Reported measurements

[measured] P2O5 (R3c, hexagonal axes, Z = 12, diffraction): volume of the conventional unit cell = 1216 Å³, or 14.48 Å³ per atom
[measured] TiCo3 (Pm-3m, 4 atoms per cell, diffraction): volume of the conventional unit cell = 45.54 Å³, or 11.38 Å³ per atom
[measured] MgB2 (AlB2 type, P6/mmm, Z = 1): volume of the conventional unit cell = 28.99 Å³, or 9.66 Å³ per atom
[measured] FeH12C2N2Cl4 (P42/ncm, 84 atoms per cell, 200 K, diffraction): volume of the conventional unit cell = 991.9 Å³, or 11.81 Å³ per atom
[measured] Li2MnBr4 (Cmmm, Z = 2, neutron powder diffraction): volume of the conventional unit cell = 334.1 Å³, or 23.86 Å³ per atom
[measured] ZnV2O4 (spinel, Fd-3m, 56 atoms per cell): volume of the conventional unit cell = 594.8 Å³, or 10.62 Å³ per atom
[measured] Er2Mn2O7 (Fd-3m, Z = 8): volume of the conventional unit cell = 963 Å³, or 10.94 Å³ per atom
[measured] Tl2Ba2Ca2Cu3O10 (Tl2223, I4/mmm, Z = 2, oxygen content 10-δ): volume of the conventional unit cell = 531.8 Å³, or 14.00 Å³ per atom
[measured] ZrW2 (Fd-3m, 24 atoms per cell, diffraction): volume of the conventional unit cell = 444.2 Å³, or 18.51 Å³ per atom
[measured] ZrI3 (Pmmn, Z = 4, 293 K, diffraction): volume of the conventional unit cell = 613.4 Å³, or 38.34 Å³ per atom
[measured] LiVSi2O6 (C2/c, Z = 4, 293 K, diffraction): volume of the conventional unit cell = 413.1 Å³, or 10.33 Å³ per atom
[measured] NaCoO2 (rhombohedral, ABCABC oxygen packing, R-3m, hexagonal axes, Z = 3, powder): volume of the conventional unit cell = 111.9 Å³, or 9.33 Å³ per atom